DFT results

When monoclinic BaHfBr6 (C2/m, #12) is calculated with DFT-HSE06, the calculated band gap is 3.96 eV. When a-Ta2O5-ZrO2-TiO2 (27.4 mol% Ta2O5 and 24.2 mol% TiO2, balance ZrO2) is calculated with r2SCAN+rVV10 (remark: a learned potential made the glass), the Cahill-Pohl minimum thermal conductivity at 300 K is 0.91 W/(m K), the Cahill-Pohl minimum thermal conductivity at high temperature is 1.0 W/(m K), the longitudinal speed of sound is 4.76 km/s and the transverse speed of sound is 2.50 km/s. We ran DFT-r2SCAN on monoclinic Ce3PrPm2N6 (C2/m, #12) and found that its resistivity times mean free path along worst axis is 39.8 ×10⁻¹⁶ Ω m². We ran r2SCAN+rVV10 on the rhombohedral Li3Sb(OH)6Cl2(01-15) surface (R-3m, #166) and found that its surface energy is 0.41 J/m2. When La7Rh5 (C2/m) is calculated with DFT-r2SCAN, the mean interband ε2 from 800 to 2500 nm is 31. We ran DFT-r2SCAN on MnCoP2 (P21/m) and found that its plasma frequency is 2.54 eV, its rms Fermi velocity is 2.53 ×10⁵ m/s, its resistivity times mean free path is 21.0 ×10⁻¹⁶ Ω m², its lowest plasma frequency is 1.75 eV, its highest plasma frequency is 3.44 eV and its resistivity times mean free path along best axis is 12.1 ×10⁻¹⁶ Ω m². When a-Ta2O5-Al2O3-La2O3 (24 mol% Al2O3 and 13 mol% La2O3, balance Ta2O5) is calculated with r2SCAN+rVV10 (remark: a learned potential made the glass), the harmonic heat capacity (100 K) is 0.140 J/(g K), the harmonic heat capacity (150 K) is 0.206 J/(g K), the harmonic heat capacity (200 K) is 0.258 J/(g K), the harmonic heat capacity (250 K) is 0.299 J/(g K), the harmonic heat capacity (300 K) is 0.329 J/(g K) and the harmonic heat capacity (400 K) is 0.370 J/(g K). When TiVB3 (Cmcm) is calculated with DFT-r2SCAN, the permittivity at 633 nm (ε1) is 2.4 and the permittivity at 633 nm (ε2) is 22. We ran DFT-r2SCAN on CaCoPt2Si2 (Cmmm) and found that its colour CIELAB (L*) is 77, its colour CIELAB (a*) is 4, its colour CIELAB (b*) is 6 and its colour CIELAB (C*) is 7. We ran DFT-r2SCAN on La3Ga5NbO14 (C2) and found that its calculated least direct gap is 1.11 eV. When TiNi2In (P4/mmm) is calculated with DFT-r2SCAN, the formation energy is -0.35 eV/atom. Experiment gives TiNi2In (Fm-3m) a formation enthalpy of -114 kJ/mol (298 K, direct reaction calorimetry). When B on C's site in MgB2C2 (Cmce) (site 8f at 0 0.08 0.77, in the growth that favours it most) is calculated with r2SCAN with HSE06 band edges (remark: further charges may be stable), the formation energy with Fermi level at valence band top (charge 0) is 1.98 eV and the formation energy with Fermi level at valence band top (charge -1) is 2.72 eV. We ran DFT (LDA) on rhombohedral TaO (R-3m, #166) (at p = 16 GPa) (remark: without LO-TO splitting) and found that its highest zone-center phonon is 431 cm-1. We ran r2SCAN+SOC on electrons in chalcopyrite CuAlSe2 (I-42d) and found that its Seebeck coefficient at 600 K (doping 1e+18 per cm³) is -348 μV/K, its Seebeck coefficient at 600 K (doping 1e+19 per cm³) is -165 μV/K and its Seebeck coefficient at 600 K (doping 1e+20 per cm³) is -55 μV/K. When monoclinic La2Ni2InAl (Cm, #8) is calculated with DFT-r2SCAN, the electrons per atom (filled shells, La 5d) is 2.3, the band centre from the Fermi level (filled shells, La 5d) is -2.35 eV, the electrons per atom (filled shells, La 4f) is 0.2, the band centre from the Fermi level (filled shells, La 4f) is -1.67 eV, the electrons per atom (filled shells, Ni 3d) is 8.9 and the band centre from the Fermi level (filled shells, Ni 3d) is -2.11 eV. We ran DFT-r2SCAN on rhombohedral La2Ni16Al (R3m, #160) and found that its nearest neighbours (Ni–Al) is 2.30 Å, its nearest neighbours (Ni–Ni) is 2.37 Å and its nearest neighbours (La–Ni) is 2.93 Å. When Li on Mg's site in Mg2SnGeP4 (I-4) is calculated with r2SCAN, against HSE06's band edges, the defect's donor level, below the conduction-band bottom is 2.18 eV, the defect's acceptor level, above the valence-band top is 0.09 eV and the defect's deepest level, from the nearer band edge is 0.09 eV. When conduction electrons in monoclinic Sr2TaN3 (C2/c, #15) is calculated with r2SCAN+SOC, the Seebeck coefficient at 600 K (doping 1e+18 per cm³) is -742 μV/K, the Seebeck coefficient at 600 K (doping 1e+19 per cm³) is -544 μV/K, the Seebeck coefficient at 600 K (doping 1e+20 per cm³) is -346 μV/K and the Seebeck coefficient at 600 K (doping 1e+21 per cm³) is -157 μV/K. When the monoclinic Zr3TiMo2N6(1 1 0) surface (C2/m, #12) (slab thickness = 8.9 Å) is calculated with DFT-HSE06 (remark: doubtful: it includes the strain energy of another functional's geometry), the surface energy is 1.37 J/m2. We ran DFT-r2SCAN on Gd(SO4)Cl (P21/c) and found that its energy above hull is 0.0 meV/atom, its cohesive energy is 5.16 eV/atom and its density is 4.68 g/cm³. We ran r2SCAN+rVV10 on K2SnS3 (P-1) and found that its bulk over shear modulus is 2.08, its longitudinal sound speed is 3.40 km/s, its transverse sound speed is 1.84 km/s, its mean sound speed is 2.05 km/s, its Debye temperature is 199 K and its minimum lattice thermal conductivity is 0.42 W/(m K). When the tetragonal La5Ag3(1 1 0) surface (P4/mmm, #123) (slab thickness = 5.3 Å) is calculated with DFT-r2SCAN, the mean distance to the nearest neighbour is 3.059 Å, the distance between the film's outermost nuclei is 2.653 Å and the shortest distance between two atoms is 3.024 Å. When an Au vacancy defect (Vac_Au) in cubic Ca2AuSb (Fm-3m, #225) is calculated with DFT-HSE06, the transition level above valence band (+1/0) is 0.36 eV and the transition level below conduction band (+1/0) is 0.00 eV. When a S vacancy defect (Vac_S) in 10H-ZnS (2a (0, 0, 0.28)) is calculated with r2SCAN with HSE06 band edges, the transition level above valence band (+2/0) is 1.63 eV, the transition level below conduction band (+2/0) is 1.75 eV, the transition level above valence band (0/-1) is 2.91 eV, the transition level below conduction band (0/-1) is 0.47 eV, the transition level above valence band (-1/-2) is 2.98 eV and the transition level below conduction band (-1/-2) is 0.40 eV. We ran r2SCAN+rVV10 on SrSnBi2 (P4/mmm) and found that its colour CIELAB (L*) is 90, its colour CIELAB (a*) is -1, its colour CIELAB (b*) is 4 and its colour CIELAB (C*) is 4. When BaMg2As2O8 (R-3) is calculated with SevenNet-0 (machine-learned potential) (remark: without LO-TO splitting), the highest zone-center phonon is 869 cm-1. When TiCuAl2 (P4/mmm) is calculated with DFT-r2SCAN, the permittivity at 633 nm (ε1) is 4.1 and the permittivity at 633 nm (ε2) is 26. We ran DFT-r2SCAN on the orthorhombic MnSiN2(3 2 0) surface (Pna2_1, #33) (remark: may be polar) and found that its surface energy is 2.12 J/m2. When tetragonal Ba3In2O6(001)/cubic Rb2Te(110) is calculated with r2SCAN+rVV10 with HSE06 band edges, the valence offset (film less substrate) is -1.19 eV and the conduction offset (film less substrate) is -1.60 eV. We ran DFT-r2SCAN on monoclinic Ba3NiZn3 (C2/m, #12) and found that its states at the Fermi level is 0.63 per eV per atom. When the neutral Ti self-interstitial (Ti_i) in hexagonal Ti10Ga3As3 (P-62m, #189) (vs. pure elements, 48 atoms/cell) is calculated with DFT (LDA) (remark: doubtful: it includes the strain energy of another functional's geometry), the formation energy is 1.53 eV. When monoclinic Li3Y2Fe5Te10 (C2/m, #12) is calculated with DFT-r2SCAN, the shear modulus is 25 GPa and the Young's modulus is 64 GPa.